cesium nickel tribromide [No. 194], calculated at 300 K by r2SCAN+U+rVV10 -> frequency ω at which the normalized cumulative κ<sub>L</sub> of 100 nm grains reaches 50% 52 1/cm, frequency ω at which the normalized cumulative κ<sub>L</sub> of 100 nm grains reaches 90% 156 1/cm
gamma-S [P2/c], (11-2) surface by r2SCAN+rVV10 -> surface ionisation energy 6.19 eV
CuCm2O4 [I4/mmm] by r2SCAN+U -> shortest Cu–O bond length 1.96 Å, Cm–O nearest-neighbor distance 2.32 Å
LaIrZnGe<sub>2</sub> [No. 119] by r2SCAN meta-GGA -> g(E<sub>F</sub>) 0.47 per eV per atom
W6Mo2Cr [Fmmm] by r2SCAN meta-GGA -> absorptive part of the interband relative permittivity at 0.5 eV 41, absorptive part of the interband relative permittivity at 0.75 eV 30, absorptive part of the interband relative permittivity at 1 eV 22, absorptive part of the interband relative permittivity at 1.25 eV 21, absorptive part of the interband relative permittivity at 1.5 eV 27, absorptive part of the interband relative permittivity at 2 eV 26
Y<sub>6</sub>PtP<sub>2</sub>S<sub>3</sub> [No. 12] by r2SCAN meta-GGA -> Y 4d PDOS at E<sub>F</sub> (states/eV/Y atom) 0.73, Pt 5d PDOS at E<sub>F</sub> (states/eV/Pt atom) 0.11, P 3p PDOS at E<sub>F</sub> (states/eV/P atom) 0.077, S 3p PDOS at E<sub>F</sub> (states/eV/S atom) 0.069
LaIr<sub>2</sub>B<sub>2</sub>N [No. 139], +0.8% [001] uniaxial strain by r2SCAN meta-GGA -> lowest Γ-point phonon frequency excluding acoustic modes (imaginary reported as negative) 102.5 1/cm
TiAl3-type TaPd<sub>3</sub>, +2.4% [100] uniaxial strain by SevenNet-l3i5 (machine-learned potential) -> energy difference ΔE with respect to the unstrained lattice 2.971 meV per atom, uniaxial stress (+ tensile, − compressive) 2.605 GPa
BaCuSeF [No. 129] by HSE06 hybrid DFT -> computed minimum direct band gap 2.54 eV [measured: band gap = 3.0 eV (optical measurement)]
Ba<sub>18</sub>Sr<sub>35</sub>HgO<sub>54</sub> [No. 1] by r2SCAN meta-GGA -> density ρ 5.51 g/cc, signed distance to the hull of all other phases (positive above) 30 meV per atom, E<sub>coh</sub> per atom 5.18 eV atom⁻¹
Y<sub>2</sub>Au<sub>5</sub>Al<sub>8</sub>Si<sub>2</sub> [No. 65] by r2SCAN meta-GGA -> V<sub>zz</sub>(Y) 2.29 ×10²¹ V/m², quadrupole asymmetry parameter for yttrium 0.42, V<sub>zz</sub>(Si) 2.73 ×10²¹ V/m²
LiNd<sub>3</sub>SiS<sub>7</sub> [No. 173], substitutional P impurity at the S site by the study of a defect (r2SCAN, against HSE06's band edges) -> defect formation energy for a midgap Fermi level, minimized over the allowed atomic chemical potentials 1.17 eV
CuNi<sub>3</sub>Se<sub>4</sub> [No. 115] by r2SCAN meta-GGA -> V<sub>zz</sub>(Cu) -0.78 ×10²¹ V/m², quadrupole asymmetry parameter for copper 0.00, Cu quadrupolar coupling constant C<sub>Q</sub> (absolute value) 4.17 MHz, highest ν<sub>NQR</sub>(Cu) 2.08 MHz
Sc3Sb2Te [P-3m1] by DFT (PBEsol) -> elastic tensor component C<sub>33</sub> 104.0 GPa, elastic tensor component C<sub>44</sub> 58.09 GPa, polycrystalline Poisson's ratio ν (Hill average) 0.260, polycrystalline longitudinal sound velocity 4.651 km s⁻¹, aggregate shear-wave velocity V<sub>S</sub> 2.650 km s⁻¹, Debye temperature from elastic constants 301.9 K
MgZrAu [No. 194] by r2SCAN meta-GGA -> absorptive part of the interband relative permittivity at 3 eV 15, absorptive part of the interband relative permittivity at 5 eV 5.6
YRuPO [No. 129] by r2SCAN meta-GGA -> G 52.4 GPa, modulus of elasticity in tension 138 GPa, Poisson's ratio σ 0.31, density ρ 6.31 g/cc, bulk modulus under hydrostatic loading 117 GPa, universal anisotropy factor A<sub>U</sub> 2.2